crystal, symmetry, case, theory, remark, result, experiment
CaVF5, C2/c, -, r2SCAN+U, -, energy above the hull (EAH) 0.0 meV/atom; density ρ 3.04 g/cm3, -
Fe5BGe2, "I4/mcm, tetragonal", on the lattice of Fe5BSi2, r²SCAN, -, average nearest-neighbour interatomic distance 2.212 Å; mean distance between the germanium site and the 10 closest atoms 2.451 Å, -
ZrCrGe, "P-62m, hexagonal", -, r²SCAN, -, elastic modulus c11 247 GPa; elastic modulus c12 64.3 GPa; elastic modulus c13 82.8 GPa; elastic modulus c33 180 GPa; elastic modulus c44 107 GPa, -
Ti4Ta7Mn, P4/mmm, -, GGA-PBEsol, -, magnetization M 0.0 μB/atom, -
hambergite (Be2(BO3)(OH)), -, -, r²SCAN, -, rigidity modulus 66.3 GPa; E-modulus 156 GPa; Poisson ratio 0.17; density ρ 2.38 g/cm3; bulk modulus B 72.4 GPa; universal anisotropy factor AU 1.4, "density 2.35 g/cm³ (hambergite, 298 K)"
Cu3Ti2Ta2O12, "C2/m, monoclinic", -, r²SCAN, -, electron effective mass at 2° from the normal to the bc plane 1.6 m0; electron effective mass at 2° from the c axis 1.9 m0; me* along b 2.0 m0, -
LaAuTeS, "R-3m, rhombohedral", -, r2SCAN with spin–orbit coupling, "The undoped crystal's own electrons and holes change the coefficient by 10 μV/K or more up to 10¹⁹ per cm³ at 300 K, up to 10²⁰ at 600 K and up to 10²⁰ at 900 K, and the second set's often at heavier doping and lower temperature too. Those values, of which some even have their sign reversed, hang on the gap, and on giving electrons and holes the same relaxation time. r2SCAN can close a real gap", Seebeck coefficient at zero doping and T = 300 K -32 uV/K; Seebeck coefficient at zero doping and T = 600 K -42 uV/K; Seebeck coefficient at zero doping and T = 900 K -33 uV/K, -
perovskite SrNbNO2, -, -, vdW-DF, -, V/N 14 A^3/atom, -
VMoGaC, "P6_3mc, hexagonal", -, r²SCAN, -, "volume dependence of the magnetic moment, ∂ln m/∂ln V 6.95; bulk modulus B 197 GPa", -
CdTcO4Cl, "C2/m, monoclinic", -, r²SCAN, -, enthalpy of formation -1.5 eV per atom, -
In6S7 (hexaindium heptasulfide), "P2_1/m, monoclinic", -, GGA-PBEsol, -, c 17.080 Å; β 101.74 °, c = 17.166 Å (on the paper's own axes)
Mg7Si4O14(OH)2, C2, -, revPBE, "in the model cell's axes, which needn't be the real crystal's", elastic stiffness c11 214 GPa; elastic stiffness c12 52.2 GPa; elastic stiffness c13 71.1 GPa; elastic stiffness c33 242 GPa; elastic stiffness c44 73.9 GPa; elastic stiffness c66 69.9 GPa, -
PaAgSbN, P4/nmm, -, r²SCAN, -, nearest-neighbour Pa–N distance 2.31 Å; dNN(Ag–Ag) 2.84 Å; nearest-neighbour Ag–Sb distance 2.87 Å, -
La4MnOS6, "P6_3mc, hexagonal", at 300 K, r²SCAN, -, 50% thermal conductivity accumulation frequency at 100 nm grain size 57 cm-1; 90% thermal conductivity accumulation frequency at 100 nm grain size 199 cm-1, -
"Si–C glass (86 at.% Si and 14 at.% C, mass density 2.431 g cm⁻³)", -, -, r2SCAN+rVV10, a learned potential made the glass; this method failed its lab check; its conductivities tend to be low, Allen-Feldman thermal conductivity at 600 K 0.790 W/m-K, -
La7AsS5, "Cmcm, orthorhombic", -, r2SCAN+rVV10, -, number of 5d electrons per lanthanum atom in filled states 2.1; number of 4f electrons per lanthanum atom in filled states 0.2; EF-referenced center of mass of the occupied La 4f partial DOS -2.34 eV; number of 4s electrons per arsenic atom in filled states 1.5; EF-referenced center of mass of the occupied As 4s partial DOS -10.68 eV; number of 4p electrons per arsenic atom in filled states 3.7, -